Computed values

* BaAlGaO3Cl2 in P-62c: AM05 m_h* (harmonic average over directions) 0.885 m₀
* UMnSbN in P4/nmm: r²SCAN+rVV10 E_form -0.96 eV/atom
* ZrSn2S6 in C2/m, two-dimensional structure, 1 monolayer: r²SCAN+D3(BJ) energy of cleavage 0.29 J/m2
* AgCu2In in P-6m2: r2SCAN E_form 0.20 eV/atom
* NaLi2NbO4 in Pmn2_1: r2SCAN average volume per atom 12.4 Å³ per atom
* Y2O3 in R-3c: r2SCAN magnetic moment 0.00 μB per atom
* BaCo2O4 in P2_12_12_1: r²SCAN+U computed smallest direct band-gap energy E_g,dir 1.50 eV
* UScB4 in P6/mmm: derived from r²SCAN and from harmonic phonons (PBEsol) harmonic volumetric lattice heat capacity C_V/V at 298 K (PBEsol) 2.53 MJ/(m³·K)
* PbSiS3 in R3c: PET-OMAD-S (machine-learned potential) E_form -0.45 eV/atom
* AuIn2 in Fm-3m: PBE average volume per atom 24.9 Å³ per atom [measured: volume = 22.91 Å³/atom (diffraction)]
* TaV2ReB8 in P6/mmm: r2SCAN average volume per atom 8.3 Å³ per atom
* Ba4AgPbP in P4/mmm: PBEsol magnetic moment 0.00 μB per atom